Simulation summary

Sr₃Ba₃Se₂Te₄ in C2 was studied in PBEsol, where its volume equals 36.9 Å³/atom.

ordered Ga₂Se₁.₅S₀.₅Te in Cm was studied in r2SCAN, where its volume equals 28.3 Å³/atom.

Within M06-SX, HgPdZrMg in F-43m is found to have a volume of 19.1 Å³/atom.

SbBO₃ in Cc was studied in r2SCAN+rVV10, where its volume equals 13.7 Å³/atom.

Within r2SCAN+rVV10, PdFr₂Br₆ in Fm-3m is found to have a volume of 34.1 Å³/atom.

Within r2SCAN, GaGeSi₂N₅ in Cm is found to have a volume of 11.5 Å³/atom.

Within LDA, ScBiO4 in Cmmm (-0.5% biaxial strain in the (010) plane) is found to have a volume of 12.4 Å³/atom.

Within r2SCAN, Nb₂HfMgN₄ in P2/m is found to have a volume of 10.8 Å³/atom.

Zn3ScN3 in R-3 was studied in r2SCAN, where its volume equals 11.5 Å³/atom.

Nb₅Ti₅Sb₆ in Amm2 was studied in r2SCAN, where its volume equals 19.1 Å³/atom.

Within PBEsol, HgAg₂GeS₂Se₂ in Fmm2 is found to have a volume of 24.1 Å³/atom.

Within r2SCAN+rVV10, γ′-GaSe is found to have a volume of 24.6 Å³/atom. Measurements on GaSe (P63/mmc) find a volume of 24.24 Å³/atom (diffraction).